Computed values

Task: estimate the DFT-PBEsol result for tetragonal ZnPrLaCa in I4/mmm.
Answer: largest spin moment on one atom 2.133 μB, density of states within about 0.4 eV of the Fermi level 2.529 states/eV per atom and spin polarisation near the Fermi level 58.51 %

Q: What does DFT-HSE06 give for NaTiAlTaO6 in R3?
A: The largest spin moment on one atom is 0.707 μB.

Q: What does r2SCAN+D3(BJ)+SOC give for β-oxygen (at 1 GPa)?
A: The largest spin moment on one atom is 0.831 μB and the largest orbital moment on one atom, in size is 0.000 μB.

Q: What does MS-B86bl give for rhombohedral BiFeO3 in R3c (-1% biaxial strain in the (10-10) plane)?
A: The largest spin moment on one atom is 3.899 μB.
Experimentally, BiFeO3 (R3c) has an ordered moment of 3.9 μB (for Fe, give or take 0.2, including the spin that spreads onto neighbouring oxygen, at 5 K, by inelastic neutron scattering, on a single crystal).

Q: What does PBEsol+U give for monoclinic FeCsI2Br in C2/m (parallel spins)?
A: The largest spin moment on one atom is 3.646 μB.

Task: estimate the DFT-r2SCAN result for rhombohedral RuLaSrBaO6 in R3 (+3% strain along the [11-20] axis, no transverse cell relaxation) (remark: not the ground state).
Answer: largest spin moment on one atom 1.830 μB, energy relative to the unstrained cell 8.508 meV/atom and uniaxial stress, positive in tension 5.799 GPa

Task: estimate the DFT-PBEsol result for monoclinic InCrCu2O4 in C2/m (remark: not the ground state).
Answer: largest spin moment on one atom 2.561 μB

Task: estimate the DD-r2SCANH result for AgCrO2 in Cmcm.
Answer: largest spin moment on one atom 2.546 μB

Q: What does OFR2 give for tetragonal NiMgO2 in I41/amd ((001) in-plane biaxial strain of -1%) (remark: not the ground state)?
A: The largest spin moment on one atom is 1.616 μB.

Task: estimate the SCAN result for rhombohedral Mn2GaLiO6 in R3 (magnetic moments reversed on every other (0001) plane).
Answer: largest spin moment on one atom 2.649 μB

Q: What does DFT-PBEsol give for monoclinic NiMnLa2O6?
A: The largest spin moment on one atom is 2.642 μB.
In experiments on NiMnLa2O6 (double perovskite), the ordered moment is 3 μB (ceramic, for Mn, neutron diffraction).

Q: What does DFT-HSE06 give for NaFe2BiO6 in R3 (spins alternating (0001) planes)?
A: The largest spin moment on one atom is 4.108 μB.

Q: What does DFT-PBEsol give for a (100) slab of tetragonal Ni2PdCo in I-4m2 (film thickness 5.4 Å)?
A: The largest spin moment on one atom is 2.025 μB.

Q: What does DFT-HSE06 give for Te incorporated on the Cu sublattice in 3R beta-CuCNS (site fraction 1/8) (remark: doubtful: differences from other cells or methods may come from unequal k-meshes, smearings or other settings)?
A: The largest spin moment on one atom is 0.576 μB.

Task: estimate the r2SCAN+rVV10 result for TiVO4 in Pca21.
Answer: largest spin moment on one atom 0.828 μB

Q: What does DFT-HSE06 give for Fe4MnCoPt4Ni2 in P4mm (1 + 1 superlattice)?
A: The largest spin moment on one atom is 4.057 μB.

Task: estimate the r2SCAN+rVV10 result for trigonal OsAgKCl6 in P312.
Answer: largest spin moment on one atom 1.448 μB

Q: What does DFT (LDA) give for rhombohedral SnNiF6 in R-3 (uniaxial strain ∥ [0001]: -3%)?
A: The largest spin moment on one atom is 1.676 μB, the energy relative to the unstrained cell is 2.061 meV/atom and the uniaxial stress, positive in tension is -1.777 GPa.

Q: What does DFT-HSE06 give for cubic TaCrSrBaO6 in F-43m (remark: not the ground state)?
A: The largest spin moment on one atom is 2.582 μB.

Q: What does r2SCAN+D4 give for C16H28CuN2O2 in C2/c (-0.75% biaxial strain in the (100) plane)?
A: The largest spin moment on one atom is 0.614 μB.

Q: What does DFT-PBEsol give for rhombohedral AlPrH6 in R-3m?
A: The largest spin moment on one atom is 1.863 μB.

Task: estimate the DFT-HSE06 result for a (110) slab of monoclinic TaCoBaO5 in C2/c (film thickness 10.6 Å).
Answer: largest spin moment on one atom 2.956 μB

Task: estimate the DFT-r2SCAN result for rhombohedral VTiO3 in R-3.
Answer: largest spin moment on one atom 2.002 μB

Q: What does DFT-r2SCAN give for rhombohedral WMn3O6 in R-3 (remark: not the ground state)?
A: The largest spin moment on one atom is 4.492 μB and the median energy of the optical transitions is 5.206 eV.
Experimentally, WMn3O6 (Ni3TeO6-type, R3) has an ordered moment of 4.2 μB (for Mn, 5 K, neutron powder diffraction).

Task: estimate the HSE03 result for a two-dimensional crystal of neptunyl difluoride (parallel-stacked bilayer, O on top of O).
Answer: largest spin moment on one atom 1.121 μB

Q: What does DFT-HSE06 give for the (110) surface of BaVS3 in Cmc21 (17.2 Å film)?
A: The largest spin moment on one atom is 1.135 μB.

Task: estimate the vdW-DF-cx result for monoclinic CrSO4 in C2/c.
Answer: largest spin moment on one atom 3.739 μB

Task: estimate the DFT-HSE06 result for orthorhombic FeUS3 in Cmcm (remark: doubtful: it relaxed to a cell whose proportions differ from the given one's by over 8%).
Answer: largest spin moment on one atom 3.520 μB

Q: What does r2SCAN+rVV10 give for Au incorporated on the Mg sublattice (5-fold site) in tetragonal magnesium boronitride in P4/mmm (site fraction 1/24)?
A: The largest spin moment on one atom is 0.153 μB.

Task: estimate the HSE12s result for cubic IrCr3N in Pm-3m (remark: doubtful: the run may have ended in a false, metastable or unconverged electronic or spin state).
Answer: largest spin moment on one atom 0.711 μB

Q: What does DFT-HSE06 give for trigonal OsCrTlO6 in P312?
A: The largest spin moment on one atom is 2.296 μB.

Q: What does DFT-HSE06 give for CrMoN2 in Cm?
A: The largest spin moment on one atom is 2.957 μB.